When half-Heusler LiZnP (at 8 GPa) is calculated with hybrid DFT (HSE06), the computed min. direct gap is 3.193 eV.
We ran DFT (LDA) on As_P (next to 3 Zn and 6 Zr) in ZrZnP (P31m) (1 in 9) and found that its density of states within about 0.4 eV of the Fermi energy is 0.534 states/eV per atom.
We ran r²SCAN+rVV10 on Ba2H2Te (I4/mmm) and found that its dn_avg/dP is 20.46 10⁻³ per GPa, its largest stress-optical coefficient is 12.61 per TPa, its highest AO figure of merit for longitudinal acoustic waves is 28.06 10⁻¹⁵ s³/kg and its largest Brillouin scattering figure of merit n⁷p²/ρv is 439 10⁻⁹ m² s/kg.
When a freestanding sheet of BiInSe2Te (R3m) (2 layers) is calculated with PBE+D3(BJ), the energy of cleavage is 0.40 J m⁻².
When Ir2Pt7B (P-6m2) is calculated with DFT (r2SCAN), the V/N is 14.3 Å3/atom.
We ran DFT (r2SCAN) on FeP4 (P2_1/c) and found that its computed energy gap is 0.60 eV. When FeP4 (monoclinic, P21/c) is measured, the band gap is 0.32 eV (300 K, thermal gap, twice the resistivity activation energy, resistivity vs temperature).
We ran DFT (PBE) on cubic BAs and found that its V/N is 14.0 Å3/atom. In the lab, BAs (F-43m) shows a volume of 13.63 Å³/atom (diffraction).
When Na2ZrGe2O7 (P-1) is calculated with hybrid DFT (HSE06), the computed energy gap is 5.76 eV.
We ran r²SCAN+rVV10 on Na2CdCl4 (Pbam) and found that its formation enthalpy is -1.84 eV per atom.
We ran DFT (PBE) on RbCuO (R-3c) and found that its density ρ is 3.88 g/cm3, its signed distance to the hull of all other phases (positive above) is 113 meV/atom and its E_coh per atom is 3.31 eV per atom.
We ran DFT (r2SCAN) on VNi4P16 (C2/c) and found that its V/N is 14.3 Å3/atom.
When WC-type MoP (-1.5% uniaxial strain along [11-20]) is calculated with DFT (PBEsol), the V/N is 14.0 Å3/atom. In experiments on unstrained MoP (P-6m2), the volume is 14.35 Å³/atom (diffraction).
We ran hybrid DFT (HSE06) on NbS2I2 (P-1) and found that its computed E_g^dir is 2.25 eV.
We ran G0W0 from r²SCAN on AgScSe2 (R-3m) and found that its minimum over k of E_c(k) − E_v(k) in r2SCAN-based G0W0 is 2.84 eV and its G₀W₀/r²SCAN gap difference E_g(direct) − E_g(fundamental) is 0.64 eV.
When Sc2GaN3 (I4/mmm) (-3% uniaxial strain along [001]) is calculated with DFT (PBEsol), the elastic stiffness constant C13 is 156.3 GPa, the elastic stiffness constant C33 is 486.1 GPa, the elastic stiffness constant C44 is 156.6 GPa, the energy relative to the unstrained structure is 9.993 meV/atom, the σ_uniaxial (tensile > 0) is -10.16 GPa and the Voigt-Reuss-Hill Poisson ratio ν_VRH is 0.226.
We ran DFT (r2SCAN) on KTcCuH9 (Amm2) and found that its computed energy gap is 1.95 eV.
When sphalerite (ZnS) is calculated with DFT (PBEsol), the cell parameter a is 5.358 angstrom, the density ρ is 4.207 g/cm3, the average distance from each atom to its closest neighbor is 2.320 angstrom and the mean bond length at the S site for 4-fold coordination is 2.320 angstrom. As measured, it has a = 5.423 Å (zincblende, 298 K) and a density of 4.09 g/cm³ (sphalerite).
When Ca2SbBr (R-3m) is calculated with r²SCAN+rVV10, the formation enthalpy is -1.60 eV per atom.
When TiSiC2 (P63mc) is calculated with DFT (PBE), the lowest q = 0 optical phonon frequency ν_opt (minus sign if imaginary) is 101.6 cm-1.
When rock-salt BaS is calculated with DFT (r2SCAN) (remark: without LO-TO splitting), the highest optical phonon frequency at Γ is 146 cm-1. In experiments on BaS (Fm-3m), the highest zone-centre phonon is 150 cm⁻¹ (infrared reflection TO mode).
We ran PBEsol+D3(BJ) on α′-Ag3In (Pm-3m) (-1.5% biaxial strain in the (001) plane) (remark: doubtful: the k-mesh, or the interpolation on it, may be too coarse) and found that its V/N is 16.9 Å3/atom. In the lab, unstrained Ag3In (Pm-3m) shows a volume of 17.79 Å³/atom (diffraction).
When HgGeSe3 (C222_1) is calculated with r²SCAN with spin-orbit coupling, the conduction-band-edge spin splitting calculated with r²SCAN is 0.000 meV, the Rashba coupling strength α_R at the bottom of the conduction band in r2SCAN is 0.03 eV Å and the r2SCAN VBM valley splitting is 0.000 meV.
We ran r²SCAN+rVV10 on Fe2SnI8 (C2/m) and found that its density ρ is 4.66 g/cm3, its signed distance to the hull of all other phases (positive above) is 11 meV/atom and its E_coh per atom is 2.63 eV per atom.
We ran DFT (r2SCAN) on Ba3SrMo4O16 (P1) (-0.75% biaxial strain in the (010) plane) (remark: doubtful) and found that its directionally averaged hole effective mass (harmonic mean) is 3.258 m0.
We ran r²SCAN, of the electrons alone, at long wavelengths on PbHgP2Se6 (Pc) and found that its index of refraction (n) is 2.964 and its n_max − n_min is 0.093.
We ran Quantum ESPRESSO (PBE) on a 10-µm-thick zinc-blende BN drift layer with a doping concentration of 2×10¹⁵ cm⁻³ and found that its breakdown voltage (BV) is 3450 V, its electron drift velocity at breakdown is 1.67 10⁷ cm/s and its threshold energy for hole-initiated impact ionization is 6.37 eV.
We ran DFT (r2SCAN) on AgAuS (Fddd) and found that its V/N is 21.1 Å3/atom.
When a sheet of WMoS2Se2 (Pm) (2 layers) is calculated with optB88-vdW, the computed min. direct gap is 1.463 eV. When WMoS2Se2 (alloy, P63/mmc) is measured, the optical gap is 1.74 eV (nanostructure, UV-Vis absorbance).
When TaNbSi (P3m1) is calculated with DFT (r2SCAN), the elastic stiffness constant C13 is 140.6 GPa, the elastic stiffness constant C33 is 279.6 GPa, the elastic stiffness constant C44 is 76.85 GPa, the unscreened plasma energy averaged over polarisation directions is 4.706 eV, the in-plane Drude plasma frequency is 4.985 eV and the c-axis Drude plasma frequency is 4.092 eV.
We ran DFT (PBE) on Fe2W2O9 (I4/m) and found that its V/N is 22.7 Å3/atom.
When RbCd2Zn2Sb3 (P6_3/mmc) is calculated with r²SCAN+rVV10, the magnetization M is 0.00 μ_B/atom.
When LaRh2Ga (Cmcm) is calculated with DFT (PBE), the density ρ is 8.95 g/cm3, the signed distance to the hull of all other phases (positive above) is 133 meV/atom, the E_coh per atom is 5.22 eV per atom and the density of states at the Fermi level is 0.66 per eV per atom.